DFT results

| Formula | Symmetry | System | Theory | Calculated band-gap energy [eV] | experiment |
|---|---|---|---|---|---|
| TaTiPtAl<sub>3</sub> | P-3m1 | ordering with P-3m1 symmetry, 62% of pairs unlike | HSE | 0.00 | - |
| Ga<sub>2</sub>GeSe | I-42d | - | HSE | 1.12 | - |
| PbYb<sub>2</sub>S<sub>4</sub> | Pnma | - | HSE | 0.00 | - |
| Na<sub>2</sub>VBr<sub>2</sub>Cl<sub>2</sub> | Cmmm | - | r2SCAN+U+rVV10 | 3.27 | - |
| strontium selenate (SrSeO<sub>4</sub>) | Cmcm | - | r²SCAN | 4.68 | - |
| C<sub>13</sub>H<sub>11</sub>N<sub>3</sub>O<sub>3</sub>S | C2 | - | HSE | 2.48 | - |
| CaCo<sub>2</sub>P<sub>2</sub> | I4/mmm | - | r²SCAN | 0.00 | - |
| CsCuCl<sub>6</sub> | P-1 | - | HSE | 1.75 | - |
| indium monosulfide (InS) | Pnnm | +1% isotropic strain within the (001) plane | B1WC | 2.22 | unstrained InS (β, orthorhombic, Pnnm): band gap = 2.07 eV (indirect) |
| Fe<sub>7</sub>Pt | I4/mmm | - | r²SCAN | 0.00 | - |
| Mg<sub>2</sub>AgInSe<sub>4</sub> | I-42m | - | r²SCAN | 1.70 | - |
| Ag2In | - | (001) film, about 12 Å thick ({0001} on the underlying hexagonal axes) | GGA-PBEsol | 0.00 | - |
| BaLa<sub>2</sub>CdO<sub>5</sub> | I4/mcm | - | r²SCAN | 3.29 | - |
| Pb<sub>2</sub>NH | P-3m1 | - | HISS+SOC | 0.00 | - |
| calcium tin oxide (CaSnO<sub>3</sub>) | C2/m | - | r2SCANh+SOC | 3.82 | CaSnO3 (Pnma): optical gap = 4.44 eV (at an unstated temperature) |
| Ba<sub>5</sub>Au<sub>2</sub>Ga<sub>2</sub> | Cmce | - | r²SCAN | 0.00 | - |
| SrAu<sub>2</sub>F<sub>8</sub> | Pnnm | - | HSE | 4.74 | - |
| molybdenum diiodide (MoI<sub>2</sub>) | Cmce | - | rev-vdW-DF2 | 1.60 | - |
| NiC<sub>8</sub>H<sub>12</sub>S<sub>4</sub> | P-1 | - | HSE | 0.64 | - |
| VCoIrZn | F-43m | - | r²SCAN | 0.00 | - |
| PtTe | R-3m | - | r2SCAN+rVV10 | 0.00 | band gap = 0 eV (a metal, no gap) |
| ordered Sr<sub>4</sub>BeGe<sub>0.5</sub>Si<sub>2.5</sub>B<sub>2</sub>O<sub>14</sub> | P-4 | - | HSE | 6.37 | - |
| BaTeSe<sub>2</sub> | P4mm | - | HSE | 0.00 | - |
| TiCr<sub>2</sub> | Fd-3m | pressurized to 8 GPa | optB88-vdW | 0.00 | - |